We ran DFT-r2SCAN on cubic Pt3O4 (space group Pm-3n, no. 223) and found that its S_vib(50 K) is 12.6 J/(mol K), its S_vib(100 K) is 46.2 J/(mol K), its S_vib(200 K) is 106.4 J/(mol K), its S_vib(298 K) is 154.0 J/(mol K), its S_vib(600 K) is 256.9 J/(mol K) and its S_vib(1000 K) is 340.9 J/(mol K). When tetragonal LaVO4 (space group I41/amd) is calculated with DFT-PBEsol, the lowest zone-centre optic mode frequency (negative when imaginary) is 80.45 cm^-1, the average linear CTE at 300 K is 3.344 ×10⁻⁶ K⁻¹, the Gruneisen gamma at 300 K is 0.534, the Cp (300 K) is 114.00 J/(mol K) and the standard entropy at 298.15 K is 127.44 J/(mol K). Measurements on LaVO4 (P21/c) find a linear thermal expansion coefficient of 9.74 10⁻⁶/K (303 to 1173 K, high-temperature powder XRD). We ran PBEsol+DMFT on orthorhombic Co2Pt2Cu (space group Imm2, no. 44) and found that its electronic specific heat coefficient is 82.60 mJ/(mol K²). We ran PET-OMAD-S (machine-learned potential) on GaAlTe3 (space group R3c) and found that its lowest zone-centre optic mode frequency (negative when imaginary) is 45.63 cm^-1, its average linear CTE at 300 K is 12.18 ×10⁻⁶ K⁻¹, its Gruneisen gamma at 300 K is 1.377, its Cp (300 K) is 121.95 J/(mol K) and its standard entropy at 298.15 K is 209.50 J/(mol K). When orthorhombic ordered Hf0.5Zr0.5B2 (space group Immm, no. 71) is calculated with DFT-r2SCAN, the E_above_hull is 1 meV atom⁻¹, the cohesive energy Ec is 7.20 eV/atom, the electronic DOS g(EF) is 0.09 per eV per atom, the band-structure Sommerfeld coefficient γ_band is 0.66 mJ/(mol K²), the density is 8.59 g/cc and the ΔHf (incl. SOC) is -1.065 eV/atom. When monoclinic LaNiF5 (space group C2/c, no. 15) is calculated with r2SCAN+U, the molar heat capacity at constant volume at 50 K is 37.8 J/(mol K), the molar heat capacity at constant volume at 100 K is 84.0 J/(mol K), the molar heat capacity at constant volume at 200 K is 133.7 J/(mol K), the molar heat capacity at constant volume at 298 K is 153.3 J/(mol K), the molar heat capacity at constant volume at 600 K is 168.7 J/(mol K) and the molar heat capacity at constant volume at 1000 K is 172.2 J/(mol K). When monoclinic La5Nb2O12 (space group C2/m, no. 12) is calculated with PBEsol+DMFT, the electronic specific heat coefficient is 7.20 mJ/(mol K²). When Sc3Rh3Ga8 (space group Immm) is calculated with DFT-r2SCAN, the E_above_hull is 81 meV atom⁻¹, the cohesive energy Ec is 4.34 eV/atom, the electronic DOS g(EF) is 0.49 per eV per atom, the band-structure Sommerfeld coefficient γ_band is 16.1 mJ/(mol K²) and the density is 7.12 g/cc. When NaHg3F8 (space group Pm-3m) is calculated with DFT-r2SCAN, the E_above_hull is 56 meV atom⁻¹, the cohesive energy Ec is 2.50 eV/atom, the electronic DOS g(EF) is 1.13 per eV per atom, the band-structure Sommerfeld coefficient γ_band is 32.0 mJ/(mol K²), the density is 7.89 g/cc and the ΔHf (incl. SOC) is -1.705 eV/atom. We ran DFT-r2SCAN on orthorhombic YNi2In (space group Pmma, no. 51) and found that its E_above_hull is 0.0 meV atom⁻¹, its cohesive energy Ec is 4.42 eV/atom, its electronic DOS g(EF) is 0.69 per eV per atom, its band-structure Sommerfeld coefficient γ_band is 6.48 mJ/(mol K²) and its density is 7.56 g/cc. When a-La19.8Ti16.8O63.4 is calculated with r2SCAN+rVV10 (remark: a learned potential made the glass), the vibrational contribution to the entropy at 300 K is 2.62 k_B per atom and the phonon zero-point energy is 62.7 meV atom⁻¹. We ran PBEsol+DMFT on rhombohedral Mo6Co7 (space group R-3m, no. 166) and found that its electronic specific heat coefficient is 66.34 mJ/(mol K²). When tetragonal Ti2Co3Ni2Al3 (space group P4mm, no. 99) is calculated with PBEsol+DMFT, the electronic specific heat coefficient is 31.37 mJ/(mol K²). When trigonal SrMgNiF6 (space group P-31c, no. 163) is calculated with r2SCAN+U, the S_vib(50 K) is 17.1 J/(mol K), the S_vib(100 K) is 58.5 J/(mol K), the S_vib(200 K) is 145.8 J/(mol K), the S_vib(298 K) is 216.0 J/(mol K), the S_vib(600 K) is 360.0 J/(mol K) and the S_vib(1000 K) is 471.6 J/(mol K). We ran DFT-r2SCAN on hexagonal Mg3PtGa3Si2 (space group P-62m, no. 189) and found that its E_above_hull is 23 meV atom⁻¹, its cohesive energy Ec is 3.53 eV/atom, its electronic DOS g(EF) is 0.17 per eV per atom, its band-structure Sommerfeld coefficient γ_band is 3.60 mJ/(mol K²), its density is 5.76 g/cc and its ΔHf (incl. SOC) is -0.338 eV/atom. We ran DFT-r2SCAN on triclinic Ni3ZnSi2 (space group P1, no. 1) and found that its E_above_hull is 16 meV atom⁻¹, its cohesive energy Ec is 4.56 eV/atom, its electronic DOS g(EF) is 0.32 per eV per atom, its band-structure Sommerfeld coefficient γ_band is 4.50 mJ/(mol K²) and its density is 7.30 g/cc.